Computed values

Task: estimate the DFT-HSE06 result for tungsten ditelluride (WTe2) (R3m, #160).
Answer: calculated min. direct gap 1.45 eV

Q: What does DFT-HSE06 give for Ca3PbTi4O12 (Pm, #6)?
A: The calculated min. direct gap is 2.99 eV and the calculated electronic band gap Eg with SOC included is 2.92 eV.

Q: What does DFT-HSE06 give for Cs2KZnH5 (I4/mcm, #140)?
A: The calculated min. direct gap is 3.40 eV.

Task: estimate the DFT-r2SCAN result for Li2Cu(CN)3 (Cm, #8).
Answer: calculated min. direct gap 2.14 eV

Task: estimate the DFT-HSE06 result for K2Li2TiSe4 (Ibam, #72).
Answer: calculated min. direct gap 2.83 eV

Task: estimate the DFT-HSE06 result for TlTaF6 (Fm-3m, #225).
Answer: calculated min. direct gap 6.34 eV

Task: estimate the r2SCAN+rVV10 result for Na2WS4 (I-42m, #121).
Answer: calculated min. direct gap 1.49 eV

Q: What does DFT-HSE06 give for LiLuTe2 (P-3m1)?
A: The calculated min. direct gap is 2.74 eV.

Q: What does DFT-HSE06 give for Rb2CuAuCl6 (I4/mmm)?
A: The calculated min. direct gap is 0.72 eV.

Q: What does DFT-r2SCAN give for RaOs2O6 (P41212, #92)?
A: The calculated min. direct gap is 0.78 eV.

Q: What does DFT-HSE06 give for CsCuHfSe3 (Cmcm, #63)?
A: The calculated min. direct gap is 1.14 eV.
In experiments on CsCuHfSe3 (Cmcm), the band gap is 1.2 eV (powder, diffuse reflectance).

Q: What does DFT-r2SCAN give for behierite (tantalum borate)?
A: The calculated min. direct gap is 4.07 eV.